[PET-OMAD-S (machine-learned potential)] PtZrGe (010) in Pnma, #62, 4.0 Å film: E_surf = 1.87 J m-2
[PET-OMat-S (machine-learned potential)] Ag2Au8VNb in P4/mmm, #123: bulk modulus B0 = 123 GPa
[r²SCAN] LuZn3Hf3F21 in C2/c (remark: without LO-TO splitting): maximum zone-center phonon frequency (no LO-TO splitting) = 657 cm-1
[r²SCAN + spin-orbit coupling] Ga2Po5 in I4/m, #87: spin splitting of the valence band = 0.00 meV, valence-band spin-splitting coefficient α = 0.00 eV Å, conduction-band spin splitting = 0.00 meV, spin-splitting coefficient α for conduction electrons = 0.00 eV Å
[r²SCAN] RuSi4P4 in P1, #1: largest linear electro-optic coefficient = 0.87 pm/V, maximum n³r = 42.5 pm/V, maximum n³r/ε with ε along the applied field = 2.75 pm/V
[PET-OMat-S (machine-learned potential)] Zr3Pd2Si4 in C2/m: lowest optical phonon frequency at Γ (imaginary shown as negative) = 95.34 cm-1
[r²SCAN+rVV10] hafnium disulfide in P63/mmc, #194: B = 22.2 GPa [lab value: HfS2 (P-3m1): bulk modulus = 31.9 GPa]
[r²SCAN] ScBaKF6 in P-31c, #163: effective mass of holes in the a–b plane = 26 m_e, hole mass parallel to the c-axis = 7.8 m_e
[r²SCAN] CaAl2S4 in Fddd: elastic stiffness constant C44 = 14.0 GPa, elastic stiffness constant C55 = 25.1 GPa, elastic stiffness constant C66 = 32.2 GPa
[r²SCAN] CrY6Ge2S14 (001) in P1, #1, terminated by S over S, Y, GeS, S, Y, YS, 2 S and Cr, from the bulk band edges: conduction band minimum below the vacuum level = 3.94 eV
[r²SCAN] hcp iron: E_form = 0.17 eV per atom
[r²SCAN+rVV10] cubic Laves phase PrPt2(110) on top of fcc Au(111): ideal work of separation (W_sep) = 2.65 J m-2, closest atomic contact across the interface = 2.59 Å, contact potential Vc = -1.96 eV
[r²SCAN] manganese aluminum in I41/amd, #141: real part of the dielectric function at 633 nm = -3.0, imaginary part of the relative permittivity at 633 nm = 18
[r²SCAN] Au2Ag2La in I4/mmm, #139: per-atom electron population of the occupied La(5d) states = 2.2, EF-referenced center of mass of the occupied La 5d partial DOS = -2.75 eV, per-atom electron population of the occupied La(4f) states = 0.2, EF-referenced center of mass of the occupied La 4f partial DOS = -2.68 eV, per-atom electron population of the occupied Ag(4d) states = 9.9, EF-referenced center of mass of the occupied Ag 4d partial DOS = -4.60 eV
[r²SCAN] AuSn in Cmcm, neutral Au vacancy, Au-rich: E_form = 0.65 eV
[r²SCAN+rVV10 shifted to the HSE06 gap] BaSr2Te3 in P-3m1: static refractive index n(0) = 2.33, optical dielectric constant = 5.41, real part of the complex refractive index at 589 nm = 2.51, Δn(λ → ∞) = 0.005, birefringence (λ = 589 nm) = 0.008, lowest photon energy with direct absorption coefficient α_dir ≥ 1 μm⁻¹ = 3.01 eV
[r²SCAN+rVV10] UO2(O2)·4H2O in C2/c, #15: highest phonon frequency ω_max = 3555 cm-1, highest Γ-point LO phonon wavenumber = 3555 cm-1, first moment of the normalized phonon density of states = 989 cm-1, Debye temperature from the mean phonon frequency = 1898 K, largest phonon DOS gap = 1419 cm-1, ZPVE = 184.0 meV atom⁻¹
[r²SCAN] MnZn2Se3 in Cc, #9: principal component of the electric field gradient at the manganese site = 0.31 ×10²¹ V/m², (Vxx − Vyy)/Vzz at the Mn site = 0.53, Mn quadrupolar coupling constant CQ (absolute value) = 2.45 MHz, highest NQR transition frequency for Mn = 0.698 MHz
[r²SCAN+rVV10] SiO2(100) [P41212] on top of rhombohedral Al2O3(01-12), fit 3: closest atomic contact across the interface = 1.62 Å
[HSE] K2SiAs2 in Ibam, #72: cell parameter a = 7.035 Å, cell length b = 13.33 Å, unit-cell edge length c = 6.376 Å, calculated density = 2.845 g/cm3, average nearest-neighbor distance = 2.797 Å, avg. distance from Si to its 4 NNs = 2.379 Å [lab value: a = 6.999 Å (quoted from Hurng et al., on the paper's own axes)]
[r²SCAN] TiSrGe2O7 in C2, #5: heat capacity per unit mass at constant volume and 298 K = 0.516 J/(g K)
[r²SCAN] K2Sc2TiS6 in C2/m: atomic volume = 23.9 Å^3/atom
[r²SCAN+rVV10] AgYSrTe3 in Pnma, #62: Ag RMS displacement per axis at 0 K = 0.049 Å, Sr RMS displacement per axis at 0 K = 0.048 Å, Y RMS displacement per axis at 0 K = 0.042 Å, Te RMS displacement per axis at 0 K = 0.040 Å
[r²SCAN] GaTi2V2Se8 in Imm2: principal component of the electric field gradient at the gallium site = 1.25 ×10²¹ V/m², (Vxx − Vyy)/Vzz at the Ga site = 0.82, Ga quadrupolar coupling constant CQ (absolute value) = 5.16 MHz, highest NQR transition frequency for Ga = 2.85 MHz, principal component of the electric field gradient at the titanium site = -1.97 ×10²¹ V/m², (Vxx − Vyy)/Vzz at the Ti site = 0.31
[r²SCAN] NiPrC2 in Amm2, #38: closest C–C contact distance = 1.36 Å, minimum Ni–C interatomic distance = 1.96 Å, minimum Pr–C interatomic distance = 2.78 Å
[r²SCAN] NiFe3Si in P213, #198: minimum Ni–Si interatomic distance = 2.29 Å, minimum Fe–Si interatomic distance = 2.49 Å
[r²SCAN+rVV10] cubic MgAl2O4(110) on top of bcc W(110) (remark: this method missed its lab check): total (electronic + ionic) dielectric constant of the film's bulk phase along the interface normal = 7.88, optical dielectric constant of the film's bulk crystal along the film normal = 2.94
[r²SCAN+U] WLuO4 in P2/c, #13, at 600 K: upper cut-off frequency enclosing 50% of the integrated spectral thermal conductivity κ(ω) for 100 nm grains = 75 cm-1, upper cut-off frequency enclosing 90% of the integrated spectral thermal conductivity κ(ω) for 100 nm grains = 423 cm-1
[HSE] OsCoBaO6 in P312, #149: calculated minimum vertical gap between the valence and conduction bands = 1.93 eV
[HSE06 + spin-orbit coupling] Zn5In2S8 in I-4m2, holes: thermoelectric power (TEP) at 300 K with doping of 1e+18 per cubic centimetre = 596 μV K⁻¹, thermoelectric power (TEP) at 300 K with doping of 1e+19 per cubic centimetre = 401 μV K⁻¹, thermoelectric power (TEP) at 300 K with doping of 1e+20 per cubic centimetre = 223 μV K⁻¹, thermoelectric power (TEP) at 300 K with doping of 1e+21 per cubic centimetre = 86 μV K⁻¹
[r²SCAN] ordered Mg0.75Cd0.25Te in P-43m, #215, at 2 GPa: lowest optical phonon frequency at Γ (imaginary shown as negative) = 39.15 cm-1, average κL at 300 K = 5.763 W/m·K, κl,avg (300 K, no isotope scattering) = 5.896 W/m·K
[r²SCAN with HSE06 band edges] YSi/O-terminated diamond(111) (remark: this method failed its lab check): Ec − EF at the interface = 2.69 eV, EF − Ev at the interface = 2.60 eV